Computed values

Crystal & Symmetry & Case & experiment & Method & Remark & Result \\
\hline
BGaP$_{2}$ & P$\bar{4}$m2 & (001) in-plane biaxial strain of +2% & - & PBEsol & - & volume 16 Å3/atom \\
berndtite (S$_{2}$Sn) & P$\bar{3}$m1 & (0001) in-plane biaxial strain of -0.5% & - & LDA (VWN) & - & conduction-band effective mass 0.36 m_e \\
ordered GaTe$_{0.5}$Se$_{0.5}$ & P3m1 & 2D form, 3 ML & - & PBE+D3(BJ) & - & cleavage energy E$_{cl}$ 0.3 J/m² \\
Ba$_{5}$BiGa$_{5}$ & P$\bar{6}$m2 & - & - & PBEsol with the coupling to phonons & - & linear specific heat coefficient 8.93 mJ/(mol K²) \\
Sc3SnC & Pm-3m & - & - & PBE & - & computed band gap 0.0 eV \\
Br$_{3}$RbV & P6$_{3}$/mmc & - & ordered moment = 1.5 μB (hexagonal, for V, extrapolated to 0 K) & r2SCAN & - & site magnetic moment (max.) 2.50 μ_B; magnetic polarization J 0.00 T; energy advantage of parallel spin alignment over the best alternative arrangement -113 meV per magnetic atom \\
AlSc$_{2}$Si$_{3}$ & Amm2 & wavelength: 633, thickness: 10 & - & PBEsol & - & ⟨σ$_{abs}$⟩/V over the 700–1350 nm band for a small sphere in H₂O 4.6 μm² per μm³; average interband ε$_{2}$ from 800 to 2500 nm 38.2 \\
wurtzite TeZn & P6$_{3}$mc & - & volume = 27.59 Å³/atom (diffraction) & Stillinger-Weber (force field) & - & volume 28 Å3/atom \\
AsSSe & I2$_{1}$2$_{1}$2$_{1}$ & - & - & r2SCAN & - & ΔH$_{f}$ -0.1 eV per atom \\
NpSiTe & P2$_{1}$/m & - & - & r2SCAN & - & ρ 8.45 g/cm³; formation energy ΔE$_{cp}$ relative to the most competing phases 207 meV/atom; atomization energy per atom 4.54 eV per atom; density of states at the Fermi level 0.40 per eV per atom \\
Cu$_{8}$Sn & I4/mmm & - & - & r2SCAN, for the best-conducting or the mean polarisation & - & lowest plasmon energy ħω_p (highest-conductivity or averaged polarization) 12.42 eV \\
Ba5Sb2Te5F6 & Cm & - & - & rev-vdW-DF2 & - & volume 28 Å3/atom \\
FeSi-type RhSn & - & - & - & PBEsol & - & phonon-limited resistivity along the most conductive direction at 300 K 47.77 μΩ cm; ratio of the largest to the smallest principal resistivity 1.00; ρ$_{ph}$(77 K) from Ziman's resistivity formula 8.22 μΩ cm; temperature coefficient of the phonon-limited resistivity at 300 K 0.35 % per K; Drude transport lifetime τ$_{tr}$ at T = 300 K 29.5 fs; plasma frequency (PBEsol) 1.86 eV \\
CNTaZr & P4/mmm & - & - & PBE & - & volume 12 Å3/atom \\
ordered CsTe$_{0.5}$Se$_{1.5}$ & Cm & - & - & r2SCAN+rVV10 & - & ΔH$_{f}$ -0.8 eV per atom \\
charge-neutral VV centre with a single back-site germanium in 3C-SiC under an applied strain of (−2, +2, −2)% & - & - & - & r2SCAN energies of spin-polarised determinants & - & E$_{S}$ − E$_{T}$ 0.16 eV \\
BiScTe3 & C2/m & - & - & r2SCAN, of the electrons alone, at long wavelengths & - & optical birefringence 0.882; n 3.785 \\
Br$_{6}$Cd$_{2}$Hg & C222 & - & - & r2SCAN+rVV10 & - & ΔH$_{f}$ -0.8 eV per atom \\
NbSi$_{4}$W & P4/mmm & in the VWSi$_{4}$ lattice & - & PBEsol & doubtful & Drude plasma energy ħω_p along the c axis 2.614 eV \\
N$_{4}$NbTi$_{3}$ & Pm$\bar{3}$m & - & - & PBE & - & lowest zone-center optical phonon frequency (negative if imaginary) 190.1 cm⁻¹ \\
B$_{3}$IS$_{3}$Se$_{2}$ & P2$_{1}$/m & - & - & r2SCAN+rVV10 & - & ρ 2.99 g/cm³; formation energy ΔE$_{cp}$ relative to the most competing phases 36 meV/atom; atomization energy per atom 4.18 eV per atom \\
LaNaS$_{2}$ & R$\bar{3}$m & - & - & PBEsol & - & volume 25 Å3/atom \\
Cu$_{3}$Sb$_{4}$Y$_{3}$ & I$\bar{4}$3d & - & - & a learned potential, quasi-harmonic to first order, on a structure that the potential relaxed and DFT didn't & - & α$_{c}$ (300 K, MLIP) 12.7 ×10⁻⁶ K⁻¹ \\
Al$_{5}$Mo & C2/c & Pb$_\text{Al}$ (next to 10 Al and 2 Mo), sublattice concentration 1/30 & - & PET-MAD-S 1.6 (machine-learned potential) & - & substitution energy E$_{sub}$ 2.6 eV \\
Cs2NaAcI6 & P21/c & - & - & r2SCAN+rVV10 & - & ρ 4.47 g/cm³; formation energy ΔE$_{cp}$ relative to the most competing phases 39 meV/atom; atomization energy per atom 3.26 eV per atom \\
CaCl$_{2}$Se$_{6}$Zr$_{3}$ & R$\bar{3}$m & - & - & r2SCAN+rVV10 & - & volume 26 Å3/atom \\
MnO$_{6}$PbSi$_{2}$ & C2 & - & - & r2SCAN+U & - & magnetic moment per atom 0.0 μB per atom \\
KNbO$_{6}$U & Pbcm & - & - & r2SCAN & - & magnetic moment per atom 0.0 μB per atom \\
BeK$_{2}$O$_{4}$Ti & P2$_{1}$ & - & - & r2SCAN & - & magnetic moment per atom 0.0 μB per atom \\
LaO$_{6}$SbTi & P312 & - & - & r2SCAN & - & ρ 5.48 g/cm³; formation energy ΔE$_{cp}$ relative to the most competing phases 8 meV/atom; atomization energy per atom 5.98 eV per atom \\
B$_{5}$Ru$_{2}$W & P$\bar{6}$m2 & - & - & B3LYP & - & volume 10 Å3/atom \\
spodiosite-type Ca$_{2}$ClCrO$_{4}$ & - & - & - & r2SCAN+U & the magnetic order is undecided & magnetic moment per atom 0.1 μB per atom \\